DFT results

| compound | space group | measured | method | max. local √⟨m_z²⟩ (DMFT) [μ_B] | largest PM-state long-lived site magnetic moment along one axis calculated with DMFT [μ_B] | PM-phase electronic gap within DMFT [eV] |
|---|---|---|---|---|---|---|
| CaMnGe2O6 | C2/c | band gap = 3.44 eV (powder, diffuse reflectance) | PBEsol+DMFT at 600 K, paramagnetic | 4.86 | 4.84 | 2.8 |